## Lu (lutecium) (P63/mmc), pressurized to 1.5 GPa
DFT-PBEsol results
lowest zone-centre optic mode frequency (negative when imaginary): 75.76 cm^-1
mean coefficient of linear thermal expansion at T = 300 K: 7.662 ×10⁻⁶ K⁻¹
Grüneisen γ(300 K): 0.809
isobaric heat capacity at 300 K: 25.78 J/(mol K)
entropy at 298.15 K: 49.41 J/(mol K)
experiment: Lu (hcp, P63/mmc) at ambient pressure: linear thermal expansion coefficient = 9.9 10⁻⁶/K (297 K, polycrystal average), Grüneisen parameter = 1.15, heat capacity = 26.9 J/(mol K) (298 K); Lu (hexagonal, P63/mmc) at ambient pressure: standard entropy = 51 J/(mol K) (298 K)

## TbNi2Sn (Fm-3m)
PBEsol, quasi-harmonic to first order, at constant pressure, with the electrons' part, if any results
heat capacity at constant pressure at 300 K by PBEsol: 103.2 J/(mol K)

## niggliite (PtSn)
DFT-PBEsol results
lowest zone-centre optic mode frequency (negative when imaginary): 76.81 cm^-1
mean coefficient of linear thermal expansion at T = 300 K: 9.398 ×10⁻⁶ K⁻¹
in-plane (⊥ c) coefficient of linear thermal expansion at 300 K: 10.40 ×10⁻⁶ K⁻¹
linear thermal expansion coefficient parallel to the c axis at 300 K: 7.387 ×10⁻⁶ K⁻¹
Grüneisen γ(300 K): 2.030
isobaric heat capacity at 300 K: 49.76 J/(mol K)
experiment: heat capacity = 50.2 J/(mol K) (298.15 K)

## TiNb2GeC2 (P63/mmc)
PBEsol, quasi-harmonic to first order, at constant pressure, with the electrons' part, if any results
heat capacity at constant pressure at 300 K by PBEsol: 120.6 J/(mol K)

## LuFeI (P-3m1), double counting: following, kelvin: 600
PBEsol+DMFT at 600 K results
DMFT magnetic-ion character of the band-edge states (lesser of the two edge values, 0 if there is no gap or a broad band defines it): 0.0 %
electronic heat capacity coefficient by DMFT: 12.3 mJ/(mol K²)

## LiH3SO5 (Cc)
a learned potential, harmonic, at constant volume, on a structure that the potential relaxed and DFT didn't results
constant-volume heat capacity CV at 298 K (MLIP, harmonic approximation): 126 J/(mol K)

## sulvanite-type copper tantalum telluride (Cu3TaTe4)
DFT-PBEsol results
lowest zone-centre optic mode frequency (negative when imaginary): 64.41 cm^-1
mean coefficient of linear thermal expansion at T = 300 K: 12.47 ×10⁻⁶ K⁻¹
Grüneisen γ(300 K): 0.852
isobaric heat capacity at 300 K: 193.68 J/(mol K)
entropy at 298.15 K: 319.20 J/(mol K)

## LiMgFeF6 (Cmmm)
PET-OMat, harmonic, at constant volume, on a structure that the potential relaxed and DFT didn't results
constant-volume heat capacity CV at 298 K (MLIP, harmonic approximation): 187.2 J/(mol K)

## Li3V2OF7 (Cm)
harmonic phonons (r²SCAN+U, with PBEsol+U's Born charges) results
r²SCAN+U mean phonon frequency ⟨ω⟩: 334 cm^-1
upper limit of the r²SCAN+U phonon spectrum: 700 cm^-1
vibrational zero-point energy at the r2SCAN+U level: 62.0 meV/atom
CV at 298 K (harmonic, r²SCAN+U): 257 J/(mol K)

## Mg4Ni6SiP (R-3m)
PBEsol, quasi-harmonic to first order, at constant pressure results
heat capacity at constant pressure at 300 K by PBEsol: 278 J/(mol K)

## ScAg2Al (Fm-3m)
PET-OMAD-S (machine-learned potential) results
lowest zone-centre optic mode frequency (negative when imaginary): 97.54 cm^-1
mean coefficient of linear thermal expansion at T = 300 K: 16.88 ×10⁻⁶ K⁻¹
Grüneisen γ(300 K): 2.156
isobaric heat capacity at 300 K: 97.76 J/(mol K)
entropy at 298.15 K: 150.24 J/(mol K)

## Al2NP (R-3m)
DFT-PBEsol results
entropy at 298.15 K: 81.20 J/(mol K)

## Li4WO5 (Cm)
r²SCAN+U, harmonic results
r2SCAN+U top-to-bottom frequency ratio of the first phonon gap (1 if gapless): 1.04
vibrational zero-point energy at the r2SCAN+U level: 73.5 meV/atom
lattice vibrational entropy at 298 K from r²SCAN+U harmonic phonons: 162 J/(mol K)

## PmTmMg2 (Fm-3m)
PBEsol, quasi-harmonic to first order, at constant pressure, with the electrons' part, if any results
heat capacity at constant pressure at 300 K by PBEsol: 100.0 J/(mol K)

## TbZnSbO (P4/nmm)
PBEsol, harmonic, at constant volume results
constant-volume heat capacity at 298 K (PBEsol, harmonic approximation): 91.2 J/(mol K)

## NaMnFeAs2 (P42/mmc), element: Na
a learned potential, harmonic, on a structure that the potential relaxed and DFT didn't results
upper-to-lower edge frequency ratio of the lowest phonon band gap (machine-learning potential, 1 if no gap): 1.05
MLIP zero-point energy E_ZPE: 30.0 meV/atom
S_vib (298 K, MLIP): 175.5 J/(mol K)
Na-projected average phonon frequency ⟨ω⟩ (ML potential): 122 cm^-1
single-axis rms vibrational amplitude of sodium at 298 K with a machine learning interatomic potential: 0.162 Å

## MgZnO2 (P4/mmm)
PET-OMAD-S (machine-learned potential) results
mean coefficient of linear thermal expansion at T = 300 K: 14.22 ×10⁻⁶ K⁻¹
Grüneisen γ(300 K): 2.106
isobaric heat capacity at 300 K: 82.92 J/(mol K)
entropy at 298.15 K: 74.88 J/(mol K)

## Zr8CuCd (P4/mmm)
PET-MAD, harmonic (on a structure that the potential relaxed and DFT didn't) results
upper-to-lower edge frequency ratio of the lowest phonon band gap (machine-learning potential, 1 if no gap): 1
MLIP zero-point energy E_ZPE: 22.5 meV/atom
S_vib (298 K, MLIP): 403 J/(mol K)
constant-volume heat capacity CV at 298 K (MLIP, harmonic approximation): 242 J/(mol K)

## PtSi39 (I-4), element: Pt
PET-MAD, harmonic, at constant volume, on a structure that the potential relaxed and DFT didn't results
constant-volume heat capacity CV at 298 K (MLIP, harmonic approximation): 804 J/(mol K)

## CdHgSSe (P3m1)
PET-OMAD-S (machine-learned potential) results
lowest zone-centre optic mode frequency (negative when imaginary): 26.33 cm^-1
mean coefficient of linear thermal expansion at T = 300 K: 4.481 ×10⁻⁶ K⁻¹
in-plane (⊥ c) coefficient of linear thermal expansion at 300 K: 3.089 ×10⁻⁶ K⁻¹
linear thermal expansion coefficient parallel to the c axis at 300 K: 7.266 ×10⁻⁶ K⁻¹
Grüneisen γ(300 K): 0.487
isobaric heat capacity at 300 K: 95.40 J/(mol K)

## Ba4BiAsO (I4mm)
PBEsol, harmonic results
vibrational entropy at 298 K (PBEsol): 337.4 J/(mol K)
lowest phonon frequency at cell-doubling q-points (PBEsol, negative if imaginary): 19 cm^-1
highest zone-centre vibrational frequency in PBEsol neglecting LO–TO splitting: 277 cm^-1
average phonon wavenumber in GGA-PBEsol: 105 cm^-1
ZPE (PBEsol): 19.5 meV/atom
ω_upper/ω_lower for the first phonon band gap (PBEsol, 1 if none): 1.33

## Pd3AuTl2Se (P4/nmm)
a learned potential, harmonic, at constant volume, on a structure that the potential relaxed and DFT didn't results
constant-volume heat capacity CV at 298 K (MLIP, harmonic approximation): 170.8 J/(mol K)

## CrB-type calcium monosilicide (CaSi) (Cmcm)
DFT-PBEsol results
lowest zone-centre optic mode frequency (negative when imaginary): 151.3 cm^-1
mean coefficient of linear thermal expansion at T = 300 K: 12.75 ×10⁻⁶ K⁻¹
Grüneisen γ(300 K): 1.302
isobaric heat capacity at 300 K: 46.92 J/(mol K)
entropy at 298.15 K: 56.14 J/(mol K)
experiment: heat capacity = 46.42 J/(mol K) (orthorhombic, 298.15 K), standard entropy = 45.19 J/(mol K) (orthorhombic, 298.15 K)

## zircon-type hafnium(IV) silicate (HfSiO4), pressurized to 3 GPa
DFT-PBEsol results
lowest zone-centre optic mode frequency (negative when imaginary): 123.9 cm^-1
mean coefficient of linear thermal expansion at T = 300 K: 2.361 ×10⁻⁶ K⁻¹
Grüneisen γ(300 K): 0.660
isobaric heat capacity at 300 K: 100.38 J/(mol K)
entropy at 298.15 K: 90.66 J/(mol K)
experiment: HfSiO4 (I41/amd) at ambient pressure: linear thermal expansion coefficient = 2.77 10⁻⁶/K (polycrystal, 298 K, high-temperature XRD)